Simulation summary

- Ti6Mn5Ru (space group Immm, orthorhombic): r2SCAN + SOC Ru orbital moment for magnetization along the a axis 0.012 μ_B, orbital moment μL of Ru for b-axis magnetisation 0.012 μ_B
- interface between VAu2 and GaAs(100): r2SCAN with HSE06 band edges (remark: this method failed its lab check) ΦBn 0.70 eV, ΦBp 0.53 eV
- Na2BeSiO4 (space group P21/c), Mg on Na's site, site 4e at 0.0 0.21 0.11, in the growth that favours it most: r2SCAN with HSE06 band edges (remark: further charges may be stable) defect formation energy at the valence band maximum (q = +1) -3.69 eV, defect formation energy at the valence band maximum (q = -1) 9.75 eV
- MgIrB (space group P-6m2): r2SCAN mean atoms-in-molecules (AIM) charge on Mg 1.64 e, mean atoms-in-molecules (AIM) charge on Ir -1.87 e, mean atoms-in-molecules (AIM) charge on B 0.23 e
- actinium oxychloride (AcOCl) (space group P4/nmm, tetragonal): r2SCAN rms displacement of Ac along c at 298 K 0.079 angstrom, 298 K rms displacement ⟨u_⊥c²⟩^(1/2) of actinium atoms 0.072 angstrom, rms displacement of O along c at 298 K 0.095 angstrom, 298 K rms displacement ⟨u_⊥c²⟩^(1/2) of oxygen atoms 0.081 angstrom, rms displacement of Cl along c at 298 K 0.103 angstrom, 298 K rms displacement ⟨u_⊥c²⟩^(1/2) of chlorine atoms 0.117 angstrom
- TiVGaC (space group P-6m2): r2SCAN Ti 3d orbital occupancy per atom 2.8, titanium 3d band centre (filled states only, Fermi level at zero) -2.59 eV, V 3d orbital occupancy per atom 3.9, vanadium 3d band centre (filled states only, Fermi level at zero) -2.58 eV, Ga 4s orbital occupancy per atom 1.2, gallium 4s band centre (filled states only, Fermi level at zero) -6.31 eV
- Mg2PdSi2 (space group P4/mbm, tetragonal): HSE06 computed E_gap 0.00 eV
- Sc2GaVO6 (space group R3): r2SCAN+U shifted to the HSE06 gap absorption threshold for vertical transitions at α = 1 μm⁻¹ 3.20 eV, computed absorption onset relative to the band gap 0.06 eV, absorption threshold for vertical transitions at α = 10 μm⁻¹ 5.36 eV, direct contribution to the absorption coefficient at 589 nm 0.00 per μm, ideal solar conversion efficiency of a 0.5 micron thick PV cell without phonon-assisted absorption 1.2 %
- lovozerite-type Na8ZrSi6O18: r2SCAN conduction-band effective mass 0.54 m_e
- Ag8In7ZrTe8Se8(10-1) surface (space group C2, monoclinic): r2SCAN+rVV10 E_surf 0.41 J/m²
- Pd3HgH (space group Pm-3m, cubic): r2SCAN EFG tensor eigenvalue Vzz for Pd -2.31 ×10²¹ V/m², η of the EFG at Pd 0.00, modulus of the palladium nuclear quadrupole coupling e²Qq/h 36.8 MHz, highest NQR transition frequency for Pd 11.0 MHz, EFG tensor eigenvalue Vzz for Hg 0.00 ×10²¹ V/m², EFG tensor eigenvalue Vzz for H 0.00 ×10²¹ V/m²
- HoRu4B4 (space group I41/acd): r2SCAN Ho 5d orbital occupancy per atom 2.0, holmium 5d band centre (filled states only, Fermi level at zero) -2.98 eV, Ru 4d orbital occupancy per atom 7.2, ruthenium 4d band centre (filled states only, Fermi level at zero) -2.84 eV, B 2p orbital occupancy per atom 2.4, boron 2p band centre (filled states only, Fermi level at zero) -4.27 eV
- BiSbTeSe2 (space group R3m, rhombohedral): r2SCAN+rVV10 energy above the convex hull of competing phases 23 meV per atom, cohesive energy (E_coh) 2.92 eV/atom
- TlSrPO4 (space group P21/m, monoclinic): r2SCAN+rVV10 me*[010] 0.75 m_e, effective mass mn* for electrons 4° away from the a axis 0.89 m_e, electron effective mass at 4° from the normal to the ab plane 1.7 m_e
- Cs2KRbSe2 (space group P-4m2, tetragonal): HSE06 conduction-band effective mass 0.34 m_e
- MgHfNi2Bi2 (space group I-42d, tetragonal), absolute temperature 600 K: r2SCAN intragranular κ_lat along the a axis (grain size 100 nm) 2.6 W/(m·K), lattice contribution to the thermal conductivity along b within one grain of size 100 nm 2.6 W/(m·K), single-grain lattice thermal conductivity κl (c axis, 100 nm grain) 2.2 W/(m·K)
- alpha-ThSi2-type ytterbium disilicide: r2SCAN C11 92.3 GPa, C12 32.0 GPa, C13 65.7 GPa, C33 205 GPa, C44 46.4 GPa, C66 50.3 GPa
- Y2FeNiC (space group P4/mmm, tetragonal): r2SCAN imaginary part of the interband dielectric function at 0.5 eV 39, imaginary part of the interband dielectric function at 0.75 eV 29, imaginary part of the interband dielectric function at 1 eV 25, imaginary part of the interband dielectric function at 1.25 eV 22, imaginary part of the interband dielectric function at 1.5 eV 18, imaginary part of the interband dielectric function at 2 eV 17
- Ni5Pd2Pt2 (space group C2/m): HSE06 computed E_gap 0.00 eV
- stannite Cu2CdGeTe4(110) on orthorhombic ScAlN2(110) [wurtzite (10-10)]: r2SCAN+rVV10 separation work 0.93 J/m², closest atomic contact across the interface 1.89 angstrom, interfacial dipole 1.16 eV
- CsCl-type TlBr (space group Pm-3m): PBEsol ion-clamped dielectric constant 6.63 [measured: electronic permittivity = 5.4 (from n squared)]
- PbSeO4 (space group P21/c): r2SCAN C46 -6.6 GPa
- BaHfCuAs3 (space group Cmcm): r2SCAN plasma frequency 2.03 eV, √⟨v_F²⟩ 4.56 ×10⁵ m/s, ρ0λ product 62.7 ×10⁻¹⁶ Ω m², smallest intraband plasma frequency 0.86 eV, maximum plasma energy ħω_p 2.47 eV, best-axis ρλ 39.3 ×10⁻¹⁶ Ω m²
- YBiO2I2 (space group P4mm, tetragonal), 2D form, number of layers: 2: MACE-MPA-0+D3(BJ) (machine-learned potential) cleavage energy Ecl 0.32 J/m²
- ZnAl4S7 (space group Pmn21), at 300 K: r2SCAN+rVV10 phonon frequency at 50% of cumulative κ_lat (grain size 100 nm) 58 cm-1, phonon frequency at 90% of cumulative κ_lat (grain size 100 nm) 199 cm-1
- MnIr7 (space group Fm-3m, cubic): r2SCAN relative change in magnetic moment per unit volumetric strain, (dM/M)/(dV/V) 0.82, incompressibility K 333 GPa
- lead telluride (PbTe) (space group P63/mmc, hexagonal): r2SCAN B0 41 GPa [measured: PbTe (Fm-3m): bulk modulus = 39.8 GPa]
- Mn3OF5 (space group C2/m): r2SCAN+U VB1–VB2 splitting in the spin channel of the VBM 0.35 eV
- MgGeSbAs (space group I212121, orthorhombic), superlattice period 1 + 1: r2SCAN ΔHf -0.22 eV/atom
- Cu2InGaO4 (space group P-3m1, trigonal), Si(Ga): HSE06 charge-state transition level (+1/0) referenced to the VBM 1.79 eV, charge-state transition level (+1/0) under the CBM 0.07 eV
- manganese tetrafluoride (MnF4) (space group P21/c, monoclinic): r2SCAN+U+rVV10 constant-volume specific heat (Cv, 298 K) 0.733 J/(g K)
- La2NiRhGe4 (space group Amm2): r2SCAN mean atoms-in-molecules (AIM) charge on La 1.54 e, mean atoms-in-molecules (AIM) charge on Ni -0.46 e, mean atoms-in-molecules (AIM) charge on Rh -0.92 e, mean atoms-in-molecules (AIM) charge on Ge -0.42 e